Computed values

* LaAu$_2$Si (Cmcm): r²SCAN formation energy from the elements -0.68 eV per atom
* ordered Cd$_{0.5}$Hg$_{0.5}$S (R3m), Zn$_{\mathrm{Hg}}$, substituted fraction x = 1/7: r²SCAN substitution energy -1.51 eV
* TaTiGe (P$\bar{6}$2m): HSE (remark: doubtful: it includes the strain energy of another functional's geometry) formation energy from the elements -0.58 eV per atom
* film of monoclinic HfZrO$_4$(001) [ferroelectric hafnia (100)] on cubic Lu$_2$O$_3$(100): r²SCAN+rVV10 work of separation (WoS) 2.08 J/m², shortest interatomic distance across the interface 2.08 Å, potential step due to the interface dipole 0.166 eV
* Sr2Bi2O2Te3 (C2/m): HSE06 + spin-orbit coupling undoped Seebeck coefficient along the second-best conducting direction at 600 K 521 uV/K, undoped Seebeck coefficient along the second-best conducting direction at 900 K 352 uV/K
* Na$_2$CdGe$_2$S$_6$ (Cc): r²SCAN0 cell volume per atom 24.2 A^3/atom; vs measured: volume = 23.99 Å³/atom (296 K, diffraction)
* InGa12Al6 (R-3m): r²SCAN magnitude of the Al quadrupole coupling constant 2.35 MHz, max. NQR freq. (Al) 0.638 MHz
* Y$_5$SnGe$_2$ (I4/mcm): r²SCAN total spin moment (SOC included) 0.93 μB per formula unit
* W$_3$Ni$_2$Ir$_2$ (Cmmm): r²SCAN bulk modulus B 325 GPa
* Mg$_2$SnSe$_4$ (Cmmm), Ag$_{\mathrm{i}}$: r²SCAN+rVV10 volume occupied by a single inserted Ag atom 8.3 Å3, change in total magnetic moment of the cell on adding one Ag atom 0.00 Bohr magnetons
* La$_8$CoAg$_2$ (C2/m): r²SCAN (remark: metallic, and in good metals electrons carry most of the heat) Pugh ratio (K/G) 2.75, longitudinal speed of sound 2.62 km s⁻¹, v$_t$ 1.30 km s⁻¹, average speed of sound 1.45 km s⁻¹, T$_{Debye}$ 135 K, minimum phonon thermal conductivity 0.28 W m-1 K-1
* Pd$_2$MnSn (P4/mmm): r²SCAN formation energy from the elements -0.48 eV per atom